Computed values

| compound | symmetry | case | theory | remark | ω_max(Γ) [cm-1] | measured |
|---|---|---|---|---|---|---|
| tantalum heminitride | P6_3/mmc | - | DFT (r2SCAN) | without LO-TO splitting | 584 | - |
| hexagonal Dy(OH)3 | P63/m | - | DFT (r2SCAN) | without LO-TO splitting | 3797 | highest zone-centre phonon 3600 cm⁻¹ (powder, Raman) |
| V3AlC | Cmcm | - | DFT (r2SCAN) | without LO-TO splitting | 704 | - |
| YAuTe2 | Amm2 | - | r²SCAN+rVV10 | has imaginary modes; without LO-TO splitting | 166 | - |
| Al2 As1 P1 | C222 | - | DFT (r2SCAN) | without LO-TO splitting | 438 | - |
| cesium fluorosulfonate | P2_1/c | - | DFT (r2SCAN) | without LO-TO splitting | 1304 | - |
| BiAs3S6 | P21/m | - | r²SCAN+rVV10 | has imaginary modes; without LO-TO splitting | 374 | - |
| strontium lutetium oxide | Cmcm | - | DFT (r2SCAN) | without LO-TO splitting | 621 | - |
| beryllium selenide | P4/nmm | - | GFN1-xTB (tight binding) | doubtful: it relaxed to a cell whose proportions differ from the given one's by over 8%; without LO-TO splitting | 501 | BeSe (F-43m): highest zone-centre phonon 501 cm⁻¹ (film, Raman scattering) |
| Co3 Rh1 Zn4 | P4/mmm | in the unit cell of RhPt3Zn4 | PET-OMat-S (machine-learned potential) | without LO-TO splitting | 191 | - |
| Ga5 N4 P1 | Imm2 | - | DFT (r2SCAN) | without LO-TO splitting | 669 | - |
| Na2TiCrSe4 | P2/m | - | MACE-MPA-0 (machine-learned potential) | without LO-TO splitting | 236 | - |
| Cu2 In1 Ni1 | I-4m2 | in the unit cell of NiAgCu2 | DFT (PBEsol) | without LO-TO splitting | 261 | - |
| Ag2 S1 Te2 | C2/m | - | r²SCAN+rVV10 | without LO-TO splitting | 308 | - |
| titanium trisulphide | Cmcm | (010) in-plane biaxial strain of +0.75% | rVV10 | without LO-TO splitting | 530 | unstrained TiS3 (P21/m): highest zone-centre phonon 559 cm⁻¹ (Ag diatomic S-S stretch, Raman) |
| Au2 Ca1 S4 Sn1 | I222 | - | r²SCAN+rVV10 | has imaginary modes; without LO-TO splitting | 353 | - |
| Cu1 In4 Ni1 | P4/mmm | at 6 gigapascals | DFT (PBEsol) | without LO-TO splitting | 223 | - |
| Li1 O3 U1 | R3c | - | r²SCAN+U | without LO-TO splitting | 752 | - |
| La2MgSnO6 | P21/c | - | DFT (r2SCAN) | without LO-TO splitting | 655 | highest zone-centre phonon 668.6 cm⁻¹ (powder, Raman) |
| Hg2 Mg1 Te3 | Cmc2_1 | - | WC | without LO-TO splitting | 255 | - |
| Ba2 Ga1 Sc1 Te5 | Cmc2_1 | - | r²SCAN+rVV10 | without LO-TO splitting | 239 | - |
| perovskite bismuth indate | Pna2_1 | - | DFT (r2SCAN) | without LO-TO splitting | 595 | - |
| Ba1 Li2 Sb2 Sr1 | P-3m1 | - | PET-MAD-S 1.6 (machine-learned potential) | without LO-TO splitting | 340 | - |
| C2 Hf3 O2 Ti1 | P-3m1 | - | SevenNet-l3i5 (machine-learned potential) | without LO-TO splitting | 644 | - |